DFT-LDA run on rock-salt indium monotelluride, at 1.5 GPa finished: cell volume per atom = 27 Å³ per atom [experiment: InTe (Fm-3m) at ambient pressure: volume = 29.22 Å³/atom (diffraction)]
r2SCAN meta-GGA run on SrFe2O4 in P21/m finished: cell volume per atom = 13 Å³ per atom [experiment: SrFe2O4 (P21/c): volume = 14.32 Å³/atom (diffraction)]
GGA-PBEsol run on CaMgSi2O6 in R-3 finished: cell volume per atom = 11 Å³ per atom [experiment: CaMgSi2O6 (C2/c): volume = 10.98 Å³/atom (diffraction)]
r²SCAN+rVV10 run on rhombohedral PbAcSnF7 in R3m, #160 finished: cell volume per atom = 15 Å³ per atom
GGA-PBE run on monoclinic Ti4Mo4C5 in Cm, #8 finished: cell volume per atom = 12 Å³ per atom
r2SCAN meta-GGA run on orthorhombic lanthanum trifluoride in Pmmn, #59 finished: cell volume per atom = 13 Å³ per atom [experiment: LaF3 (P-3c1): volume = 13.74 Å³/atom (diffraction)]
GGA-PBE run on TlNiCl3 in P63/mmc finished: cell volume per atom = 25 Å³ per atom
GGA-PBEsol run on potassium chloride finished: cell volume per atom = 30 Å³ per atom [experiment: volume = 31.15 Å³/atom (diffraction)]
r2SCAN meta-GGA run on tetragonal SrIrP in I4_1md, #109 finished: cell volume per atom = 21 Å³ per atom
r²SCAN+U run on triclinic Mn4F15 in P1, #1 finished: cell volume per atom = 12 Å³ per atom
GGA-PBE run on PbF2 in Fm-3m, at 15 GPa finished: cell volume per atom = 15 Å³ per atom [experiment: PbF2 (Fm-3m) at ambient pressure: volume = 18.02 Å³/atom (diffraction)]
r2SCAN meta-GGA run on rhombohedral YNb4N3 in R-3m, #166 finished: cell volume per atom = 14 Å³ per atom
r2SCAN meta-GGA run on monoclinic Cs2LiSiS4 in C2/m, #12 finished: cell volume per atom = 31 Å³ per atom
r2SCAN meta-GGA run on orthorhombic Eu3B2N4 in Immm, #71 finished: cell volume per atom = 15 Å³ per atom
LAK run on tetragonal Zn2STe in P-4m2, #115, (001) biaxial strain, ε = -1.5% finished: cell volume per atom = 25 Å³ per atom
r2SCAN meta-GGA run on rhombohedral potassium cyanate in R3m, #160 finished: cell volume per atom = 20 Å³ per atom
r2SCAN meta-GGA run on tetragonal Na2La2Sb2O in I4/mmm, #139 finished: cell volume per atom = 30 Å³ per atom
r2SCAN meta-GGA run on tetragonal MgHgS2 in P-4m2, #115, (001) biaxial strain, ε = +2% finished: cell volume per atom = 24 Å³ per atom
r2SCAN meta-GGA run on cubic TaZn3 in Pm-3m, #221, spin-unpolarized finished: cell volume per atom = 15 Å³ per atom
r²SCAN+rVV10 run on orthorhombic BaPdSnBi in Cmcm, #63 finished: cell volume per atom = 29 Å³ per atom
GGA-PBE run on L12 AuAg3 in Pm-3m finished: cell volume per atom = 18 Å³ per atom
r2SCAN meta-GGA run on cubic cesium hexafluorogermanate in Fm-3m, #225 finished: cell volume per atom = 20 Å³ per atom [experiment: volume = 20.18 Å³/atom (diffraction)]
vdW-DF-C09 run on ringwoodite (magnesium orthosilicate) finished: cell volume per atom = 10 Å³ per atom [experiment: volume = 9.36 Å³/atom (diffraction)]
GGA-PBEsol run on monoclinic Nd2Ti3O9 in C2/m, #12 finished: cell volume per atom = 12 Å³ per atom